When AuPt₃ in Pm3̄m is calculated with MACE-MPA-0 (machine-learned potential), the V/N is 16 A^3/atom.
When GeO₂ in Ima2 (uniaxial [100] strain of -2%) is calculated with r2SCAN+SOC, the V/N is 19 A^3/atom. In the lab, unstrained GeO2 (P42/mnm) shows a volume of 9.22 Å³/atom (diffraction).
We ran PET-OMAD-S (machine-learned potential) on ZrSi2C3 in Imm2 (-3% uniaxial strain along [010]) and found that its V/N is 12 A^3/atom.
We ran MACE-MPA-0 (machine-learned potential) on SSc₂Te in P6₃/mmc (biaxial ε_∥ = -1.2%, (0001) plane) and found that its V/N is 21 A^3/atom.
We ran DFT-PBEsol on As₃Ga₂In₂Sb in P3m1 (uniaxial [11̄00] strain of -0.8%) and found that its V/N is 27 A^3/atom.
When C₈H₉NO₄S in P1̄ is calculated with r2SCAN+rVV10, the V/N is 10 A^3/atom. As measured, it has a volume of 10.38 Å³/atom (296 K, diffraction).
We ran DFT (LDA) on Cl₃HRb₄ in Cmmm (under an applied pressure of 2 GPa) and found that its V/N is 29 A^3/atom.
When AgAu₅Se₃ in C2/c is calculated with r2SCAN+rVV10, the V/N is 21 A^3/atom.
When Heusler AlCu₂Zn is calculated with DFT (r2SCAN), the V/N is 13 A^3/atom.
When Mg₂Pd₃Sn₃ in P6₃/mcm is calculated with DFT (r2SCAN), the V/N is 20 A^3/atom.
We ran PET-MAD-S 1.6 (machine-learned potential) on AuH₂Li in R3̄m (uniaxial [0001] strain of -3%) and found that its V/N is 10 A^3/atom.
We ran DFT (r2SCAN) on AlGa₂LaPt₄ in R3̄m and found that its V/N is 18 A^3/atom.
We ran DFT-PBEsol on HfTi2VN4 in Cm and found that its V/N is 10 A^3/atom.
When K2AuAgS2 in C2/m is calculated with r2SCAN+D3(BJ), the V/N is 29 A^3/atom.
When P₂Sc₅ in P1̄ is calculated with DFT (r2SCAN), the V/N is 20 A^3/atom.
When As₂Ba₂Ti in Ibam is calculated with r2SCAN+rVV10, the V/N is 30 A^3/atom.